grattarolaite (Fe$_3$O$_7$P)
functional: GW (G0W0 from r2SCAN)
calculated band gap: 3.41 eV

CdPb$_5$S$_5$Se in P3m1, +1% uniaxial strain along [0001]
functional: HLE17
calculated band gap: 1.37 eV

FePdCu in P21/m
functional: r2SCAN meta-GGA
calculated band gap: 0.00 eV

tetragonal cesium perrhenate in I4$_1$/a
functional: r2SCANh
calculated band gap: 5.80 eV

Zn$_3$Li in P$\bar{3}$m1
functional: r2SCAN meta-GGA
calculated band gap: 0.00 eV

VNi$_3$Se$_2$S$_2$ in Cmm2
functional: HSE06 hybrid DFT
calculated band gap: 1.37 eV

AgGaSe2 in P-4m2
functional: HSE06 hybrid DFT
calculated band gap: 0.94 eV
observed: AgGaSe2 (I-42d): band gap 1.7 eV (optical absorption edge)

strontium orthogermanate in I4/mmm
functional: HSE06 hybrid DFT
calculated band gap: 4.58 eV

Cs$_2$SiTe$_3$ in C2/m
functional: r2SCAN+rVV10
calculated band gap: 1.32 eV

La3MnGaSe7 in P63
functional: r2SCAN+rVV10
calculated band gap: 1.95 eV

PdBr4 in I41md
functional: HSE06 hybrid DFT
remark: doubtful: it relaxed to a cell whose proportions differ from the given one's by over 8%
calculated band gap: 0.24 eV

Lu2V2O7 in C2/m
functional: HSE06 hybrid DFT
calculated band gap: 1.19 eV